Computed values

| Crystal | Space group | measured | Functional | Result |
|---|---|---|---|---|
| BaCuAs | P63/mmc | - | r2SCAN+rVV10 | dω_max/dP 7.3 cm-1/GPa; Grüneisen parameter of the highest-frequency mode 2.41; lowest Grüneisen parameter among modes from 50 cm-1 upward 0.2; bulk modulus B 60 GPa |
| trigonal Sc2C | P-3m1 | - | r2SCAN meta-GGA | dω_max/dP 6.0 cm-1/GPa; Grüneisen parameter of the highest-frequency mode 1.11; lowest Grüneisen parameter among modes from 50 cm-1 upward 0.77; bulk modulus B 80 GPa |
| baddeleyite-type TiO2 | P2_1/c | bulk modulus 290 GPa (powder, high-pressure X-ray diffraction) | r2SCAN meta-GGA | dω_max/dP 3.6 cm-1/GPa; Grüneisen parameter of the highest-frequency mode 0.79; bulk modulus B 177 GPa |
| tetragonal Hf3Te2 | I4/mmm | - | r2SCAN+rVV10 | dω_max/dP 1.7 cm-1/GPa; Grüneisen parameter of the highest-frequency mode 0.42; lowest Grüneisen parameter among modes from 50 cm-1 upward -0.1; bulk modulus B 43 GPa |